First-principles data

Crystal; Symmetry; Functional; Result; experiment
Y6C3Te2; C2/m, No. 12; r²SCAN; "distance to the convex hull 0.0 meV atom⁻¹; atomisation energy per atom 5.65 eV per atom; density of states at the Fermi energy 0.30 per eV per atom; bare electronic specific heat coefficient γ 7.7 mJ/(mol K²); ρ_calc 5.30 g/cm^3; ΔEf with SOC -0.915 eV per atom"; -
Sc2PtAu; P4/mmm, No. 123; r²SCAN; "distance to the convex hull 10 meV atom⁻¹; atomisation energy per atom 5.37 eV per atom; density of states at the Fermi energy 0.59 per eV per atom; bare electronic specific heat coefficient γ 5.60 mJ/(mol K²); ρ_calc 10.79 g/cm^3; ΔEf with SOC -1.085 eV per atom"; -
Ba2Ni5Ga4; Fmmm; r²SCAN; "distance to the convex hull 75 meV atom⁻¹; atomisation energy per atom 3.83 eV per atom; density of states at the Fermi energy 0.56 per eV per atom; bare electronic specific heat coefficient γ 14.5 mJ/(mol K²); ρ_calc 6.99 g/cm^3"; -
ScCoCu; Imma; r²SCAN; "distance to the convex hull 43 meV atom⁻¹; atomisation energy per atom 4.43 eV per atom; density of states at the Fermi energy 0.48 per eV per atom; bare electronic specific heat coefficient γ 3.42 mJ/(mol K²); ρ_calc 6.53 g/cm^3"; -
Sr5In2Al3Sn; P-6m2; r²SCAN; "distance to the convex hull 17 meV atom⁻¹; atomisation energy per atom 3.03 eV per atom; density of states at the Fermi energy 0.39 per eV per atom; bare electronic specific heat coefficient γ 10.0 mJ/(mol K²); ρ_calc 4.36 g/cm^3; ΔEf with SOC -0.501 eV per atom"; -
Ca2Au7Sn; P-4m2, No. 115; r²SCAN; "distance to the convex hull 45 meV atom⁻¹; atomisation energy per atom 3.62 eV per atom; density of states at the Fermi energy 0.33 per eV per atom; bare electronic specific heat coefficient γ 7.8 mJ/(mol K²); ρ_calc 12.02 g/cm^3; ΔEf with SOC -0.487 eV per atom"; -
Ni3Sn4; C2/m, No. 12; r²SCAN; "distance to the convex hull 7 meV atom⁻¹; atomisation energy per atom 4.03 eV per atom; density of states at the Fermi energy 0.39 per eV per atom; bare electronic specific heat coefficient γ 6.51 mJ/(mol K²); ρ_calc 8.71 g/cm^3; ΔEf with SOC -0.170 eV per atom"; density 8.65 g/cm³ (298 K), formation enthalpy -177.3 kJ/mol, or -0.2625 eV/atom
V8W; I4/mmm, No. 139; r²SCAN; "distance to the convex hull 8 meV atom⁻¹; atomisation energy per atom 5.06 eV per atom; density of states at the Fermi energy 1.31 per eV per atom; bare electronic specific heat coefficient γ 27.81 mJ/(mol K²); ρ_calc 7.98 g/cm^3; ΔEf with SOC -0.019 eV per atom"; -
CuGa2Al; P21/m; r²SCAN; "distance to the convex hull 127 meV atom⁻¹; atomisation energy per atom 3.29 eV per atom; density of states at the Fermi energy 0.27 per eV per atom; bare electronic specific heat coefficient γ 2.56 mJ/(mol K²); ρ_calc 6.10 g/cm^3"; -
Ti5NbAl6; Immm, No. 71; r²SCAN; "distance to the convex hull 0.0 meV atom⁻¹; atomisation energy per atom 4.73 eV per atom; density of states at the Fermi energy 0.57 per eV per atom; bare electronic specific heat coefficient γ 16.1 mJ/(mol K²); ρ_calc 4.23 g/cm^3"; -
Ti4ZnGa5; P4/m, No. 83; r²SCAN; "distance to the convex hull 24 meV atom⁻¹; atomisation energy per atom 3.91 eV per atom; density of states at the Fermi energy 0.53 per eV per atom; bare electronic specific heat coefficient γ 12.4 mJ/(mol K²); ρ_calc 6.51 g/cm^3"; -
PdZn2Al; P4/mmm, No. 123; r²SCAN; "distance to the convex hull 78 meV atom⁻¹; atomisation energy per atom 3.06 eV per atom; density of states at the Fermi energy 0.21 per eV per atom; bare electronic specific heat coefficient γ 2.00 mJ/(mol K²); ρ_calc 7.79 g/cm^3"; -
La6Ag2Zn; P-3m1, No. 164; r²SCAN; "distance to the convex hull 59 meV atom⁻¹; atomisation energy per atom 3.56 eV per atom; density of states at the Fermi energy 0.95 per eV per atom; bare electronic specific heat coefficient γ 20.16 mJ/(mol K²); ρ_calc 6.74 g/cm^3"; -
Sr6Ag3Zn; P21/m, No. 11; r²SCAN; "distance to the convex hull 56 meV atom⁻¹; atomisation energy per atom 2.25 eV per atom; density of states at the Fermi energy 0.72 per eV per atom; bare electronic specific heat coefficient γ 16.9 mJ/(mol K²); ρ_calc 4.08 g/cm^3"; -
Ca2Ag12Ga5; R-3m, No. 166; r²SCAN; "distance to the convex hull 65 meV atom⁻¹; atomisation energy per atom 2.92 eV per atom; density of states at the Fermi energy 0.25 per eV per atom; bare electronic specific heat coefficient γ 11.0 mJ/(mol K²); ρ_calc 7.99 g/cm^3"; -
LaPtZn2Si; Imm2, No. 44; r²SCAN; "distance to the convex hull 73 meV atom⁻¹; atomisation energy per atom 4.19 eV per atom; density of states at the Fermi energy 0.47 per eV per atom; bare electronic specific heat coefficient γ 5.55 mJ/(mol K²); ρ_calc 8.72 g/cm^3; ΔEf with SOC -0.733 eV per atom"; -